{"compound": "Zn5Pt2Ir", "space_group": "I4/mmm", "method": "r²SCAN", "atomic volume [Å³ per atom]": 14.0}
{"compound": "CsPO2N2H4", "space_group": "P43212", "method": "r²SCAN", "C11 [GPa]": 37.8, "C12 [GPa]": 20.1, "C13 [GPa]": 12.1, "C33 [GPa]": 39.6, "C44 [GPa]": 10.3, "C66 [GPa]": 19.2}
{"compound": "Ru(0001)/baddeleyite-type ZrO2(001)", "method": "r²SCAN+rVV10", "remark": "this method failed a lab check: a work of adhesion's change between two substrates", "W_sep [J/m²]": 1.67, "adhesion energy Wad (capped at twice the metal's surface energy) [J/m²]": 1.67, "equilibrium wetting angle θeq [degrees]": 119}
{"compound": "Hg2Y(10-11) slab", "space_group": "P6/mmm", "method": "r²SCAN", "surface formation energy [J/m²]": 0.84}
{"compound": "Fm-3m Ag(110) on R-3m CaGa2As2(11-20)", "method": "r²SCAN+rVV10 with HSE06 band edges", "remark": "this method failed a lab check: a barrier's change between two metals on one substrate", "barrier height ΦBn [eV]": 0.797, "barrier height ΦBp [eV]": -0.394}
{"compound": "lithium metagermanate", "space_group": "P212121", "method": "GGA-PBEsol", "atomic volume [Å³ per atom]": 11.1, "experimental value": "Li2GeO3 (Cmc21): volume = 10.66 Å³/atom (diffraction)"}
{"compound": "TmCsS2", "space_group": "R-3m", "system": "vacant Cs site (Va_Cs), in the growth environment that most promotes this defect", "method": "r²SCAN+rVV10 with HSE06 band edges", "remark": "further charges may be stable", "defect formation energy E^f for a mid-gap Fermi level [eV]": -0.09}
{"compound": "Ag2NaSeCl8", "space_group": "P2/m", "method": "HSE", "max. abs. magnetic moment per Ag atom (within atomic spheres) [Bohr magnetons]": 0.21, "max. abs. magnetic moment per Cl atom (within atomic spheres) [Bohr magnetons]": 0.11}
{"compound": "IrCuSrO5", "space_group": "C2/c", "method": "r²SCAN", "ρ [g/cm^3]": 6.94}
{"compound": "InRbP2Se7", "space_group": "C2", "method": "r²SCAN+rVV10", "electron m* at 4° relative to [101] [m0]": 0.60, "electron m* at 13° relative to [10−1] [m0]": 0.96, "electron effective mass along the b axis [m0]": 2.1}
{"compound": "Sb6WO12", "space_group": "R-3", "method": "r²SCAN", "remark": "doubtful", "mh* (harmonic average over directions) [m0]": 1.315}
{"compound": "CdMg4S4Se", "space_group": "I-4m2", "system": "-4.5% biaxial strain in the (110) plane", "method": "HSE", "theoretical smallest valence-to-conduction band gap at the same k-point [eV]": 3.593}
{"compound": "Mn2NbTi", "space_group": "P4/mmm", "method": "r²SCAN", "ΔHf [eV atom⁻¹]": -0.05}
{"compound": "PdAs2(100)/Ti4O5(100) interface", "method": "r²SCAN+rVV10", "W_sep [J/m²]": 2.10, "d_min (film–substrate) [angstrom]": 2.40, "interfacial contact potential [eV]": 2.29}
{"compound": "MoLuO3", "space_group": "P-1", "method": "r²SCAN", "theoretical direct gap Eg^dir [eV]": 0.80}
{"compound": "AlGa2AsSb2", "space_group": "P3m1", "method": "PET-MAD-S 1.6 (machine-learned potential)", "lowest zone-center optical phonon frequency (negative if imaginary) [cm^-1]": 48.04, "average κL at room temperature [W/mK]": 20.99, "κL (⊥ c, 300 K) [W/mK]": 22.23, "κL,c(300 K) [W/mK]": 18.52, "isotopically pure lattice thermal conductivity κ_pure at room temperature, averaged over x, y and z [W/mK]": 21.36}
{"compound": "Cu4NbLi", "space_group": "F-43m", "method": "GGA-PBEsol", "average DOS within approximately ±0.2 eV of the Fermi level [states/eV per atom]": 0.672, "arithmetic mean of the Voigt and Reuss shear moduli [GPa]": 62.17, "E_VRH [GPa]": 162.5, "second-order elastic constant C11 [GPa]": 201.9, "second-order elastic constant C12 [GPa]": 109.9, "second-order elastic constant C44 [GPa]": 76.06}
{"compound": "PtSe2(0001)/Ta2O5(110) interface, lattice match 2", "method": "r²SCAN+rVV10 with HSE06 band edges", "remark": "this method failed a lab check: a barrier's change between two metals on one substrate", "barrier height ΦBn [eV]": 2.77, "barrier height ΦBp [eV]": 1.92}
{"compound": "YAcCr2O8", "space_group": "F222", "method": "r²SCAN+U", "E_above_hull [meV atom⁻¹]": 59, "ρ [g/cm^3]": 5.19, "formation energy with SOC [eV atom⁻¹]": -2.749}
{"compound": "AlRu2LaC", "space_group": "Cmcm", "method": "r²SCAN", "density of states at the Fermi energy [per eV per atom]": 0.80}
{"compound": "CrGa4", "space_group": "Im-3m", "system": "holes", "method": "r²SCAN+SOC", "remark": "The undoped crystal's own electrons and holes change the coefficient by 10 μV/K or more up to 10²¹ per cm³ at 300 K, up to 10²¹ at 600 K and up to 10²¹ at 900 K, and the second set's often at heavier doping and lower temperature too. Those values hang on the overlap, and on giving electrons and holes the same relaxation time. HSE06 gives these bands no gap", "thermoelectric power at room temperature and a carrier density of 1e+18 cm⁻³ [μV K⁻¹]": 19, "thermoelectric power at room temperature and a carrier density of 1e+19 cm⁻³ [μV K⁻¹]": 19, "thermoelectric power at room temperature and a carrier density of 1e+20 cm⁻³ [μV K⁻¹]": 22, "thermoelectric power at room temperature and a carrier density of 1e+21 cm⁻³ [μV K⁻¹]": 32}
{"compound": "Al7Zn4Y3", "space_group": "C2/m", "method": "r²SCAN", "real part of the dielectric constant at a wavelength of 633 nm": 2.1, "imaginary permittivity ε″ at 633 nm": 29}
{"compound": "AuPtZrMg", "space_group": "F-43m", "method": "r²SCAN", "density of states at the Fermi level with spin-orbit coupling [per eV per atom]": 0.53}
{"compound": "hexagonal NbN(10-11)/Sr2NI(10-14) interface", "method": "r²SCAN+rVV10", "d_min (film–substrate) [angstrom]": 2.03, "interface dipole potential [eV]": 1.84}